Simulation summary

With r2SCAN, we obtain for Sr<sub>2</sub>Pd<sub>3</sub>GaAl<sub>4</sub> (space group #115) an occupation n_4d per Pd atom of 9.4, a palladium 4d band centre (filled states only, Fermi level at zero) of -3.57 eV, an occupation n_4s per Ga atom of 1.1, a gallium 4s band centre (filled states only, Fermi level at zero) of -6.73 eV, an occupation n_4p per Ga atom of 2.5 and a gallium 4p band centre (filled states only, Fermi level at zero) of -3.02 eV.
With r2SCAN+rVV10, we obtain for Bi<sub>2</sub>MgTe<sub>4</sub> (space group #166) (at 300 K) a frequency at 50% cumulative lattice thermal conductivity of 32 1/cm and a frequency at 90% cumulative lattice thermal conductivity of 76 1/cm.
Calculations on PbLa<sub>2</sub>SnO<sub>6</sub> (space group #146) with MACE-MPA-0+D3(BJ) (machine-learned potential) yield a bulk modulus B of 105 GPa.
With optB88-vdW, we obtain for 211 MAX phase chromium aluminium carbide a second-order elastic constant C<sub>33</sub> of 344 GPa, a second-order elastic constant C<sub>44</sub> of 128 GPa and a second-order elastic constant C<sub>66</sub> of 135 GPa.
Measurements on NaSb5O8 (P-1) find a volume of 16.66 Å³/atom (diffraction). Calculations on NaSb5O8 (space group P-1) with HSE06 yield a volume of 18.0 A^3/atom.
With r2SCAN, we obtain for Re3CN (space group R-3m) a bulk modulus B of 414 GPa.
With r2SCAN, we obtain for Hf<sub>2</sub>CrPd (space group #123) a formation energy per atom of -0.29 eV per atom.
With r2SCAN+SOC, we obtain for holes in ordered Bi<sub>2</sub>Se<sub>0.5</sub>S<sub>2.5</sub> (space group #12) (remark: The undoped crystal's own electrons and holes change the coefficient by 10 μV/K or more up to 10¹⁸ per cm³ at 300 K, up to 10²⁰ at 600 K and up to 10²⁰ at 900 K, and the second set's often at heavier doping and lower temperature too. Those values, of which some even have their sign reversed, hang on the gap, and on giving electrons and holes the same relaxation time. r2SCAN usually makes a gap too narrow. HSE06 gives these bands a gap of 0.44 eV) a thermopower S with 1e+18 carriers/cm³ at 600 K of -200 uV/K, a thermopower S with 1e+19 carriers/cm³ at 600 K of -104 uV/K, a thermopower S with 1e+20 carriers/cm³ at 600 K of 286 uV/K and a thermopower S with 1e+21 carriers/cm³ at 600 K of 160 uV/K.
With r2SCAN, we obtain for Mg<sub>5</sub>Pt<sub>4</sub>Sn (space group #123) an average QTAIM atomic volume of Mg of 5.5 Å^3, an average QTAIM atomic volume of Pt of 27.2 Å^3 and an average QTAIM atomic volume of Sn of 33.1 Å^3.
With HSE06, we obtain for Cl replacing Te paired with a H interstitial defect in zinc telluride (ZnTe) a net magnetic moment of the defect with charge +2 of 0 Bohr magnetons and a net magnetic moment of the defect with charge 0 of 0 Bohr magnetons.
Calculations on Ba2CmTaO6 (space group R-3) with HSE06 yield a calculated bandgap of 4.47 eV.
With r2SCAN with hybrid band edges, we obtain for a-Ta<sub>0.9</sub>Si<sub>0.1</sub>O<sub>1.78</sub>N<sub>0.45</sub> on top of GaN (remark: a learned potential made the glass) a valence band offset of the semiconductor with respect to the insulator of 0.107 eV.
With r2SCAN+rVV10, we obtain for amorphous Sn35Zn35In30 oxide (remark: a learned potential made the glass) a mass density ρ<sub>m</sub> of 6.395 g/cm³, an elastic modulus of 110.380 GPa, an average cation coordination number of 5.200, an average bond distance of 2.069 angstrom and an energy of formation ΔE<sub>f</sub> of -1.713 eV per atom.
With r2SCAN+rVV10, we obtain for HfSnBi (space group P4/nmm) an occupation n_5d per Hf atom of 3.1, a hafnium 5d band centre (filled states only, Fermi level at zero) of -1.95 eV, an occupation n_5s per Sn atom of 1.3, a tin 5s band centre (filled states only, Fermi level at zero) of -7.68 eV, an occupation n_5p per Sn atom of 2.7 and an occupation n_6s per Bi atom of 1.7.
Experiment gives unstrained MnCO3 (calcite, R-3c) an ordered moment of 5 μB (for Mn). With r2SCAN, we obtain for rhodochrosite (MnCO3) (space group R-3c) (+1% uniaxial strain along [0001]) a maximum atom-resolved spin moment of 4.565 Bohr magnetons, an E<sub>strained</sub> − E<sub>unstrained</sub> of 0.213 meV per atom and a uniaxial stress σ (positive in tension) of 0.907 GPa.
With WC, we obtain for NiAu<sub>3</sub> (space group #139) a D(E) averaged from about 0.2 eV below to about 0.2 eV above E<sub>F</sub> of 0.599 states/eV per atom and a mean magnitude of the group velocity on the Fermi surface of 5.303 10⁵ m/s.
With GW (G₀W₀@PBE), we obtain for C<sub>26</sub>H<sub>28</sub>N<sub>4</sub>O<sub>2</sub> (space group #14) (at 0.5 GPa) a calculated bandgap of 3.27 eV.
With r2SCAN, we obtain for IrCuIn<sub>4</sub> (space group #123) a calculated bandgap of 0.00 eV.
With r2SCAN, we obtain for dicalcium cuprate (Ca<sub>2</sub>CuO<sub>3</sub>) (space group #71) (+1% uniaxial strain along [001]) a lowest zone-center optical phonon frequency (negative if imaginary) of 163.8 1/cm.
Calculations on LiPd<sub>2</sub>S<sub>3</sub> (space group #166) with r2SCAN+rVV10 shifted to the HSE06 gap yield a calculated excess of the optical onset over the energy gap of 0.01 eV, a direct absorption edge (α = 10 μm⁻¹) of 1.87 eV, a linear absorption coefficient (direct transitions, 589 nm) of 21 per μm and an ideal solar cell efficiency η (thickness L = 0.5 μm, direct absorption) of 32.4 %.
In the lab, BiSbTe3 (R-3m) shows a hole mass of 0.14 m_e (single crystal, cyclotron mass, p-type metallic sample, Shubnikov-de Haas oscillations). With HSE06+SOC, we obtain for BiSbTe3 (space group P2/m) a maximum hole effective mass over all directions of 0.29 m_0, a density of states effective mass of holes of 0.79 m_0 and a N<sub>V</sub> (300 K) of 1.8e+19 cm^-3.
Calculations on KCaScF6 (space group P-6) with PBEsol yield a lowest zone-center optical phonon frequency (negative if imaginary) of 75.04 1/cm, a mean electronic dielectric constant ε<sub>∞</sub> of 2.621, a directionally averaged long-wavelength refractive index of 1.619 and a birefringence Δn (n<sub>e</sub> − n<sub>o</sub>) of 0.041.
Calculations on FeNi4GaTe2 (space group R3m) with r2SCAN yield a total magnetic moment per atom of 0.00 μB/atom.
Calculations on Ba<sub>2</sub>Ni<sub>5</sub>Si<sub>4</sub> (space group #12) with r2SCAN yield an elastic stiffness C44 of 32.7 GPa, an elastic stiffness C55 of 31.2 GPa, an elastic stiffness C66 of 14.6 GPa, an elastic stiffness C15 of -5.8 GPa, an elastic stiffness C25 of -12.2 GPa and an elastic stiffness C35 of 5.0 GPa.
With LDA, we obtain for hexagonal nickel monoselenide (space group #194) a D(E) averaged from about 0.2 eV below to about 0.2 eV above E<sub>F</sub> of 0.570 states/eV per atom and a mean magnitude of the group velocity on the Fermi surface of 4.429 10⁵ m/s.
Calculations on C<sub>16</sub>H<sub>12</sub>Ag<sub>2</sub>N<sub>8</sub> (space group #2) with r2SCAN+rVV10 yield an E_above_hull of 315 meV per atom, a cohesive energy E<sub>c</sub> of 5.01 eV per atom and a mass per unit volume of 2.09 g/cm³.
Calculations on Zr<sub>3</sub>Ni<sub>4</sub>Bi<sub>2</sub>Sb<sub>2</sub> (space group #121) with r2SCAN+SOC (remark: The undoped crystal's own electrons and holes change the coefficient by 10 μV/K or more up to 10¹⁸ per cm³ at 600 K and up to 10¹⁹ at 900 K, and the second set's often at heavier doping and lower temperature too. Those values, of which some even have their sign reversed, hang on the gap, and on giving electrons and holes the same relaxation time. HSE06 gives these bands a gap of 0.59 eV) yield a thermopower of the undoped material at 300 K assuming DOS-proportional scattering of -152 uV/K, a thermopower of the undoped material at 600 K assuming DOS-proportional scattering of 49 uV/K and a thermopower of the undoped material at 900 K assuming DOS-proportional scattering of 11 uV/K.
With r2SCAN+rVV10, we obtain for the VB(010)/BaMg<sub>2</sub>As<sub>2</sub>(0001) interface, coincidence cell 2 (remark: this method failed a lab check: work of separation) a work of separation (WoS) of 1.99 J m-2.
Calculations on C<sub>3</sub>H<sub>5</sub>KN<sub>2</sub>O<sub>5</sub> (space group #58) with r2SCAN+rVV10 yield an upper limit of the phonon spectrum of 3668 1/cm, a maximum longitudinal phonon frequency at the Gamma point of 3668 1/cm, a DOS-weighted average phonon frequency ω<sub>av</sub> of 958 1/cm, a Θ<sub>D</sub> from the first moment of the phonon DOS of 1837 K, a largest phonon band gap of 1529 1/cm and an E<sub>ZPE</sub> of 178.1 meV per atom.
Calculations on Li<sub>3</sub>Tl (space group #225) (at 4.5 GPa) with r2SCAN yield a lowest zone-center optical phonon frequency (negative if imaginary) of 224.4 1/cm.
Calculations on F replacing O in Li<sub>7</sub>NbO<sub>6</sub> (space group #146) (site 9b at 0.05 0.68 0.1) with HSE06 (remark: The perfect crystal gains by a distortion that a defect or a carrier set off in another calculation, so it is probably unstable at 0 K, and these numbers are for the undistorted form) yield a donor level (+/0) above E<sub>v</sub> of 4.21 eV and a donor level (+/0) below E<sub>c</sub> of 1.15 eV.
Calculations on Rb<sub>2</sub>CrF<sub>5</sub> (space group #62) with r2SCAN+rVV10 yield a shear modulus of 25 GPa and a Young's modulus E of 63 GPa.